First-principles data

[r2SCAN+rVV10] KRe₃O₂N₄ (Cm, #8): modulus of rigidity (G) = 34 GPa, elastic modulus = 89 GPa
[PBEsol] BAlN₂ (P3m1, #156): lowest optical-branch frequency at the BZ center (negative for an imaginary mode) = 301.7 cm-1
[HSE06] SrMg₅As₄ (P3̄m1, #164): theoretical energy gap = 1.7 eV
[r2SCAN] Sc2BC2 (I4/mmm): ρ_0λ along c = 10.57 10⁻¹⁶ Ω m²
[an optimally tuned hybrid (PBE-based, with a spin-orbit correction)] Rb2PtH3I3 (P31m): theoretical difference between the minimum direct gap and the fundamental gap with the optimally tuned hybrid functional = 0.20 eV
[r2SCAN+U] La₂CoRuO₆ (R3̄, #148): formation enthalpy = -2.6 eV/atom
[HSE06] CaThSi2Se6 (R3): theoretical energy gap = 2.3 eV
[r2SCAN+rVV10] TaNbO₂I₄ (Cm, #8): magnetic moment = 0.0 μ_B/atom
[r2SCAN+rVV10] W₃TeSe₂S₃ (Cmc2₁, #36): magnetic moment = 0.0 μ_B/atom
[r2SCAN+rVV10] RbMgBr₃ (P4/mbm, #127): formation enthalpy = -1.8 eV/atom
[r2SCAN] AlHF2 (P1): STH binding energy = 1.65 eV, ε_STH − ε_VBM = 4.50 eV
[RPBE] LiCu₂Si (Fm3̄m, #225), compare: elements: RPBE equilibrium volume = 12.35 Å3/atom, energy of formation E_f at the RPBE level = -0.205 eV/atom; vs observed: volume 12.04 Å³/atom (diffraction)
[PET-OMAD-S (machine-learned potential)] CaCdO₂ (P4/mmm, #123): K_0 = 123 GPa
[r2SCAN] Tl₂BiInS₄ (R3̄m, #166): formation enthalpy = -0.6 eV/atom
[MACE-MPA-0 (machine-learned potential)] NiSn₂ (P3̄m1, #164): formation enthalpy = 0.0 eV/atom
[r2SCAN+rVV10] SbSeBr (Pnma, #62): theoretical Kane energy at the minimum direct band gap = 0.15 eV